Calculated properties

formula  space group  case  method  remark  result  lab value
monoclinic PtVSSe$_3$  Cm  atomically thin sheet, 2-layer stack  HSE06+D3(BJ)  -  largest spin moment on one atom 1.308 μB  -
CaPt4P6  R-3  -  r2SCAN meta-GGA  -  volume 17.1 Å³/atom  -
rhombohedral Y$_6$SeO$_{12}$  R$\bar{3}$  -  r2SCAN meta-GGA  -  isochoric specific heat at 298 K 0.457 J/(g K)  -
trigonal NiBiTeO$_6$  P$\bar{3}$1c  -  r2SCAN meta-GGA  -  energy above hull 0.0 meV/atom; cohesive energy 4.10 eV/atom; density 7.20 g/cm³; formation energy with spin-orbit coupling -1.115 eV/atom  -
YRh2Zn4  P42/mnm  (100) surface, 11.0 Å film  optB88-vdW  -  theoretical band gap 0.00 eV  -
tetragonal Sn$_4$GeTe$_5$  I4/mmm  -  PET-OMAD-S (machine-learned potential)  -  bulk modulus 41 GPa  Sn0.8Ge0.2Te (alloy, Fm-3m): bulk modulus = 36.89 GPa (diamond-anvil synchrotron X-ray diffraction at room temperature)
triclinic C$_8$H$_{22}$I$_6$N$_2$  P$\bar{1}$  -  r2SCAN+rVV10  -  shear modulus 4.7 GPa; Young's modulus 12.5 GPa; Poisson ratio 0.33; density 2.96 g/cm³; hydrostatic bulk modulus 10.0 GPa; universal anisotropy index 5.7  -
HfAl2Ga  F222  -  DFT-LDA  doubtful: it includes the strain energy of another functional's geometry  energy of mixing from HfGa3 and HfAl3 in the I4/mmm structure 1.193 meV/atom  -
amorphous In79Sn11Al10 oxide  -  -  r2SCAN with HSE06's shift  a learned potential made the glass  refractive index at 633 nm 2.092  -
monoclinic NiZn$_2$SeO$_6$  C2/c  300 K  r2SCAN+U  -  lattice thermal conductivity 11 W/(m K); isotopically pure lattice thermal conductivity 12 W/(m K); lattice thermal conductivity in 100 nm grains 5.5 W/(m K); lattice thermal diffusivity 3.9 mm²/s; isochoric heat capacity 2.93 MJ/(m³ K); heat capacity weighted anharmonic linewidth percent of frequency 1.6  -
tetragonal SnTiY  P4/nmm  -  r2SCAN meta-GGA  -  colour CIELAB (L*) 76; colour CIELAB (a*) -5; colour CIELAB (b*) 3; colour CIELAB (C*) 6  -
orthorhombic SnZn$_2$O$_4$  Cmmm  300 K  r2SCAN meta-GGA  -  lattice thermal conductivity (a) 12 W/(m K); lattice thermal conductivity (b) 9.5 W/(m K); lattice thermal conductivity (c) 18 W/(m K)  -